{"formula": "cubic MnRuRhGe", "sg": "F-43m, #216", "xc": "RPA@PBEsol", "remark": "doubtful: it includes the strain energy of another functional's geometry", "formation energy from the elements [eV atom⁻¹]": -0.4}
{"formula": "trigonal AcGeBO5", "sg": "P3121, #152", "xc": "r2SCAN meta-GGA", "formation energy from the elements [eV atom⁻¹]": -2.8}
{"formula": "Fe3O4", "sg": "Cc", "xc": "r2SCAN+U", "formation energy from the elements [eV atom⁻¹]": -1.6, "measured": "Fe3O4 (magnetite, Fd-3m): formation enthalpy = -1118.4 kJ/mol (298.15 K)"}
{"formula": "trigonal Ca2CuSe3", "sg": "P3m1, #156", "xc": "r2SCAN meta-GGA", "formation energy from the elements [eV atom⁻¹]": -1.6}
{"formula": "tetragonal Li2AgSn2", "sg": "I41/amd, #141", "xc": "r2SCAN meta-GGA", "formation energy from the elements [eV atom⁻¹]": -0.3}
{"formula": "orthorhombic CoNi2RhAl4", "sg": "Pmmm, #47", "xc": "GGA-PBEsol", "formation energy from the elements [eV atom⁻¹]": -0.7}
{"formula": "orthorhombic Ba2GeSbTe5", "sg": "Cmc21, #36", "xc": "r2SCAN+rVV10", "formation energy from the elements [eV atom⁻¹]": -1.0}
{"formula": "trigonal CaMgZn4N4", "sg": "P-3m1, #164", "xc": "r2SCAN meta-GGA", "formation energy from the elements [eV atom⁻¹]": -0.4}
{"formula": "triclinic NaMoO2", "sg": "P-1, #2", "xc": "HSE06 hybrid DFT", "formation energy from the elements [eV atom⁻¹]": -1.8}
{"formula": "Sc4In3N7", "sg": "R3m", "xc": "r2SCAN+rVV10", "formation energy from the elements [eV atom⁻¹]": -1.3}
{"formula": "tetragonal MgSe", "sg": "P42/mnm, #136", "xc": "DFT-LDA", "remark": "doubtful: it includes the strain energy of another functional's geometry", "formation energy from the elements [eV atom⁻¹]": -1.2, "measured": "MgSe (phase not stated): formation enthalpy = -272.9 kJ/mol"}
{"formula": "tetragonal YNiSi", "sg": "I41md, #109", "xc": "SevenNet-0 (machine-learned potential)", "formation energy from the elements [eV atom⁻¹]": -0.8}
{"formula": "tetragonal TmMn12", "sg": "I-4m2, #119", "xc": "r2SCAN meta-GGA", "formation energy from the elements [eV atom⁻¹]": 0.0}
{"formula": "orthorhombic WAlS4", "sg": "Pmmm, #47", "xc": "vdW-DF2", "remark": "doubtful: it includes the strain energy of another functional's geometry", "formation energy from the elements [eV atom⁻¹]": -0.7}
{"formula": "orthorhombic Sc2AuS", "sg": "Cmcm, #63", "xc": "GGA-PBEsol", "formation energy from the elements [eV atom⁻¹]": -1.4}
{"formula": "tetragonal Na3LiSe2", "sg": "P-4m2, #115", "xc": "BEEF-vdW", "formation energy from the elements [eV atom⁻¹]": -1.1}
{"formula": "A15 Ti3Ir", "xc": "vdW-DF3-opt2", "formation energy from the elements [eV atom⁻¹]": -0.6}
{"formula": "Tl3Mn2ScSe6", "sg": "C2/m", "xc": "r2SCAN meta-GGA", "formation energy from the elements [eV atom⁻¹]": -0.9}
{"formula": "monoclinic Sc2Co3Ga9", "sg": "C2/c, #15", "xc": "r2SCAN meta-GGA", "formation energy from the elements [eV atom⁻¹]": -0.4}
{"formula": "lithium niobate-type MgGeO3", "xc": "r2SCANh", "formation energy from the elements [eV atom⁻¹]": -2.3, "measured": "MgGeO3 (phase not stated): formation enthalpy = -1208.3 kJ/mol, or -2.5046 eV/atom (298 K)"}
{"formula": "orthorhombic Ag3Zn2", "sg": "Fdd2, #43", "xc": "r2SCAN meta-GGA", "formation energy from the elements [eV atom⁻¹]": 0.0}
{"formula": "cubic Pr3Ni6Si2", "sg": "Im-3m, #229", "xc": "r2SCAN meta-GGA", "formation energy from the elements [eV atom⁻¹]": -0.5}
{"formula": "3R-MoS2", "sg": "R3m, #160", "xc": "r2SCAN+rVV10", "formation energy from the elements [eV atom⁻¹]": -1.0, "measured": "MoS2 (P63/mmc): formation enthalpy = -276 kJ/mol"}
{"formula": "La5Ge2C2", "sg": "Pbam", "xc": "r2SCAN+rVV10", "formation energy from the elements [eV atom⁻¹]": -0.7}